First-principles data

At the DFT (r2SCAN) level, LaY2Ag (P4/mmm) shows a K0 of 44 GPa. According to r2SCAN + SOC, valence-band holes in SiTe (Cmc21) (remark: The undoped crystal's own electrons and holes change the coefficient by 10 μV/K or more up to 10¹⁸ per cm³ at 600 K and up to 10¹⁹ at 900 K, and the second set's often at heavier doping and lower temperature too. Those values, of which some even have their sign reversed, hang on the gap, and on giving electrons and holes the same relaxation time. r2SCAN usually makes a gap too narrow. HSE06 gives these bands a gap of 0.91 eV) has a thermoelectric power at 300 K and a carrier density of 1e+18 cm⁻³ of 564 μV K⁻¹, a thermoelectric power at 300 K and a carrier density of 1e+19 cm⁻³ of 369 μV K⁻¹, a thermoelectric power at 300 K and a carrier density of 1e+20 cm⁻³ of 199 μV K⁻¹ and a thermoelectric power at 300 K and a carrier density of 1e+21 cm⁻³ of 71 μV K⁻¹. According to DFT (r2SCAN), Hf2FePt (P4/mmm) has a shortest Hf–Fe bond length of 2.77 Å and a shortest Hf–Pt bond length of 2.85 Å. According to DFT (r2SCAN), monoclinic K3Fe(CN)6 has a magnetic moment per atom of 0.06 μB per atom. At the DFT (LDA) level, ordered Ga2Te2.5Se0.5 (Cm) shows an E_form of -0.23 eV per atom. At the r2SCAN+rVV10 level, Sn2TeI2 (R-3m) shows an I NQCC (absolute value) of 24.3 MHz and a position of the highest-frequency peak in the iodine NQR spectrum of 7.28 MHz. At the r2SCAN+rVV10 level, C12H10ClNO2Ru (P-1) shows a hole band mass in a direction inclined at 3° to [100] of 12 m_0 and a mh* at 12° from [1−1−1] of 40 m_0. According to DFT (r2SCAN), Ca3Sc2O7 (I4/mmm) has a volume of 13.7 Å³ per atom. Experimentally, Ta3N5 (orthorhombic Ta3N5, Cmcm) has a highest zone-centre phonon of 910 cm⁻¹ (film, 300 K, Raman spectroscopy). At the optB88-vdW level, Ta3N5 (Cmcm) (remark: without LO-TO splitting) shows a highest-frequency Γ mode without LO–TO splitting of 875 cm^-1. At the r2SCAN+rVV10 level, the (001) surface of BiInSe2 (C2/m) (terminated by a half-occupied layer of In over Se) shows a surface formation energy of 0.47 J m⁻². At the DFT (r2SCAN) level, USb2 (P4/nmm) (+0.5% uniaxial strain along [100]) (remark: doubtful: the cells may be in different spin or electronic states, so their differences needn't come from the stated change) shows a R at 589 nm of 50.10 %, a 589 nm refractive index of 3.467, an imaginary part of the refractive index at 589 nm of 2.800, a 193 nm refractive index of 1.560 and an imaginary part of the refractive index at 193 nm of 2.757. According to DFT (r2SCAN), MgNb4Ru5 (P4/mmm) has a g(EF) of 0.76 per eV per atom. At the DFT (PBEsol) level, Zr2Ni2AlSb (I-42d) shows a volume of 17.8 Å³ per atom. At the hybrid DFT (HSE06) level, the (111) surface of In2Ti2O7 (C2/m) (terminated by O over O and In, from the bulk band edges) shows a valence band maximum below the vacuum level of 7.89 eV. At the DFT (r2SCAN) level, CaPdIn5 (P4/mmm) shows an unscreened intraband plasma energy of 5.79 eV, a minimum Drude plasma frequency over polarization directions of 5.11 eV, a lowest volume plasmon energy Ep of 11.60 eV, a −ε′/ε″ (633 nm) of 0.83, an opaque-surface solar absorptance α_sol of 27 % and a luminous transmittance T_lum for a 10 nm thin film of 22 %. At the DFT (r2SCAN) level, D022 VPd3 shows an E_form of -0.27 eV per atom.